Calculated properties

KCeCdBr6 in P-31c
functional: r2SCAN+U
net moment: 0.1 μB per atom

non-crystalline SnO2, Cu_Sn defect, mean of the individual site values
functional: hybrid DFT (HSE06)
remark: this method failed its lab check; a learned potential made the glass; only 3 of 6 sites gave a value
effective correlation energy U (charge -2): 2.44 eV

Au1 Pd1 Y2 in P21/m, No. 11
functional: DFT (r2SCAN)
resistivity times mean free path along worst axis: 26.0 ×10⁻¹⁶ Ω m²

C1 N2 Zn1 in I-42d, No. 122, under 6 GPa
functional: DFT-LDA
volume: 11 Å³ per atom
measured: C1 N2 Zn1 (I-42d) at ambient pressure: volume 13.16 Å³/atom (293 K, diffraction)

Ag1 Au1 Bi1 in P4/nmm, No. 129
functional: DFT (r2SCAN)
states at Fermi level with spin-orbit coupling: 0.35 per eV per atom

BaPd5Al2 in Immm
functional: DFT (r2SCAN)
quadrupole coupling size (Al): 5.06 MHz
highest NQR line (Al): 1.43 MHz

Co1 Fe1 Mn6 in P4/mmm, No. 123
functional: DFT (r2SCAN)
shear modulus: 79 GPa

BaLaNi2As2 in P-3m1, (11-20) surface, 6.2 Å film
functional: DFT (r2SCAN)
surface energy: 1.1 J/m²

As1 Sn2 Te1 in R-3m, No. 166
functional: DFT (PBEsol)
volume: 27 Å³ per atom

F6 In1 Ti1 Tl1(0 1 0) slab in Cm, No. 8, 6.0 Å thick
functional: DFT (r2SCAN)
mean distance to the nearest neighbour: 2.000 Å
distance between the film's outermost nuclei: 5.183 Å
shortest distance between two atoms: 1.826 Å

matlockite-type BaClF in P4/nmm, No. 129, electrons in the conduction band
functional: r2SCAN with spin–orbit coupling
Seebeck coefficient at 600 K (doping 1e+18 per cm³): -514 μV/K
Seebeck coefficient at 600 K (doping 1e+19 per cm³): -318 μV/K
Seebeck coefficient at 600 K (doping 1e+20 per cm³): -139 μV/K

C14H15BrN2O in P21, No. 4
functional: r2SCAN+rVV10
mean electron mass: 6.30 electron masses